DFT results

Task: estimate the r2SCAN result for CuSn with Ag substituted for 2 of the 10 Cu atoms.
Answer: relative volume of formation -2.92 %, heat of formation -0.0223 eV/atom and E_hull (compound itself excluded from the hull) 0.021 eV/atom

Q: What does r2SCAN give for WGa4 in Im-3m, No. 229?
A: The convex hull distance ΔE_hull is 0.0 meV atom⁻¹, the cohesive energy (E_coh) is 3.96 eV per atom, the density of states at the Fermi energy is 0.04 per eV per atom, the band-structure Sommerfeld coefficient γ_band is 0.55 mJ/(mol K²), the density is 7.70 g cm⁻³ and the ΔE_f with SOC is -0.078 eV per atom.

Q: What does r2SCAN give for La8NiIn3 in P63mc?
A: The convex hull distance ΔE_hull is 0.0 meV atom⁻¹, the cohesive energy (E_coh) is 4.06 eV per atom, the density of states at the Fermi energy is 0.75 per eV per atom, the band-structure Sommerfeld coefficient γ_band is 21.1 mJ/(mol K²) and the density is 6.71 g cm⁻³.

Task: estimate the r²SCAN+rVV10 result for amorphous Ge17Se55Te28 (remark: a learned potential made the glass).
Answer: phonon entropy S_ph (T = 300 K) 5.29 k_B per atom and vibrational zero-point energy 24.3 meV atom⁻¹

Q: What does PBEsol+DMFT give for ordered Hf1.5Zr3Ti1.5FeSe2 in P31m, No. 157?
A: The electronic specific heat coefficient is 20.214 mJ/(mol K²).

Q: What does r2SCAN give for Rh2NiGe in Fmmm, No. 69?
A: The convex hull distance ΔE_hull is 61 meV atom⁻¹, the cohesive energy (E_coh) is 5.14 eV per atom, the density of states at the Fermi energy is 0.76 per eV per atom, the band-structure Sommerfeld coefficient γ_band is 7.16 mJ/(mol K²) and the density is 10.77 g cm⁻³.

Q: What does PBEsol+DMFT give for YRu2P2 in I4/mmm, No. 139?
A: The electronic specific heat coefficient is 4.955 mJ/(mol K²).

Task: estimate the r2SCAN result for YScMg in I4mm, No. 107.
Answer: convex hull distance ΔE_hull 47 meV atom⁻¹, cohesive energy (E_coh) 3.31 eV per atom, density of states at the Fermi energy 0.72 per eV per atom, band-structure Sommerfeld coefficient γ_band 5.13 mJ/(mol K²) and density 3.25 g cm⁻³

Task: estimate the r2SCAN result for MgAg2In in P63/mmc, No. 194.
Answer: convex hull distance ΔE_hull 15 meV atom⁻¹, cohesive energy (E_coh) 2.61 eV per atom, density of states at the Fermi energy 0.22 per eV per atom, band-structure Sommerfeld coefficient γ_band 2.04 mJ/(mol K²) and density 7.49 g cm⁻³

Q: What does PBEsol+DMFT give for NbNi2Ga in P4/mmm?
A: The electronic specific heat coefficient is 7.408 mJ/(mol K²).
Experimentally, NbNi2Ga (Fm-3m) has a Sommerfeld coefficient of 6.48 mJ/(mol K²).

Task: estimate the PBEsol+DMFT result for Ru2Ag in P-6m2, No. 187.
Answer: electronic specific heat coefficient 10.134 mJ/(mol K²)

Task: estimate the r2SCAN result for YRhPdIn in F-43m, No. 216.
Answer: convex hull distance ΔE_hull 43 meV atom⁻¹, cohesive energy (E_coh) 4.81 eV per atom, density of states at the Fermi energy 0.65 per eV per atom, band-structure Sommerfeld coefficient γ_band 6.08 mJ/(mol K²) and density 9.21 g cm⁻³

Task: estimate the r²SCAN+rVV10 result for Rb2K3O3 in Cm, No. 8.
Answer: convex hull distance ΔE_hull 131 meV atom⁻¹, cohesive energy (E_coh) 2.68 eV per atom, density of states at the Fermi energy 0.71 per eV per atom, band-structure Sommerfeld coefficient γ_band 13.36 mJ/(mol K²) and density 2.46 g cm⁻³

Task: estimate the r2SCAN result for CoMn2FeN4 in I-4, No. 82.
Answer: convex hull distance ΔE_hull 76 meV atom⁻¹, cohesive energy (E_coh) 4.65 eV per atom, density of states at the Fermi energy 0.36 per eV per atom, band-structure Sommerfeld coefficient γ_band 6.80 mJ/(mol K²) and density 5.54 g cm⁻³

Q: What does r2SCAN give for MgZr2Pt2 in P4/mbm, No. 127?
A: The convex hull distance ΔE_hull is 22 meV atom⁻¹, the cohesive energy (E_coh) is 5.87 eV per atom, the density of states at the Fermi energy is 0.59 per eV per atom, the band-structure Sommerfeld coefficient γ_band is 7.00 mJ/(mol K²), the density is 10.21 g cm⁻³ and the ΔE_f with SOC is -0.969 eV per atom.

Task: estimate the r2SCAN result for SrTeO4 in Pbcn, No. 60.
Answer: vib. entropy (50 K) 12.0 J/(mol K), vib. entropy (100 K) 36.6 J/(mol K), vib. entropy (200 K) 85.2 J/(mol K), vib. entropy (298 K) 126.0 J/(mol K), vib. entropy (600 K) 214.8 J/(mol K) and vib. entropy (1000 K) 287.4 J/(mol K)

Q: What does r2SCAN give for Hf2ZnGe4 in Cmcm?
A: The convex hull distance ΔE_hull is 4 meV atom⁻¹, the cohesive energy (E_coh) is 4.65 eV per atom, the density of states at the Fermi energy is 0.20 per eV per atom, the band-structure Sommerfeld coefficient γ_band is 3.36 mJ/(mol K²), the density is 9.79 g cm⁻³ and the ΔE_f with SOC is -0.405 eV per atom.

Task: estimate the r²SCAN+rVV10 result for ordered GeSe0.875S0.125 in P-1, No. 2.
Answer: vib. entropy (50 K) 11.4 J/(mol K), vib. entropy (100 K) 30.4 J/(mol K), vib. entropy (200 K) 58.8 J/(mol K), vib. entropy (298 K) 77.4 J/(mol K), vib. entropy (600 K) 111.4 J/(mol K) and vib. entropy (1000 K) 136.8 J/(mol K)

Q: What does PBEsol give for tetragonal HfO2 (at 7.5 GPa)?
A: The entropy at 298.15 K is 56.91 J/(mol K).
Experimentally, HfO2 (phase not stated) at ambient pressure has a standard entropy of 59.3 J/(mol K) (298 K).

Q: What does r2SCAN give for Ru2Rh9Pt in P4/mmm?
A: The convex hull distance ΔE_hull is 14 meV atom⁻¹, the cohesive energy (E_coh) is 5.60 eV per atom, the density of states at the Fermi energy is 1.11 per eV per atom, the band-structure Sommerfeld coefficient γ_band is 31.6 mJ/(mol K²), the density is 13.26 g cm⁻³ and the ΔE_f with SOC is -0.002 eV per atom.

Q: What does r2SCAN give for Ba2Ag3Zn2 in C2/m, No. 12?
A: The convex hull distance ΔE_hull is 112 meV atom⁻¹, the cohesive energy (E_coh) is 2.40 eV per atom, the density of states at the Fermi energy is 0.65 per eV per atom, the band-structure Sommerfeld coefficient γ_band is 10.78 mJ/(mol K²) and the density is 6.48 g cm⁻³.

Task: estimate the r²SCAN, quasi-harmonic to first order, at constant pressure, with the electrons' part, if any result for ThRh5As2 in Immm, No. 71.
Answer: heat capacity at constant pressure at 300 K (r2SCAN) 195.2 J/(mol K)

Q: What does r2SCAN give for Ba3Ni4In4 in I-43m, No. 217?
A: The convex hull distance ΔE_hull is 114 meV atom⁻¹, the cohesive energy (E_coh) is 3.39 eV per atom, the density of states at the Fermi energy is 0.65 per eV per atom, the band-structure Sommerfeld coefficient γ_band is 16.9 mJ/(mol K²) and the density is 6.89 g cm⁻³.

Task: estimate the PBEsol result for CaHgO2 in R-3m.
Answer: entropy at 298.15 K 109.88 J/(mol K)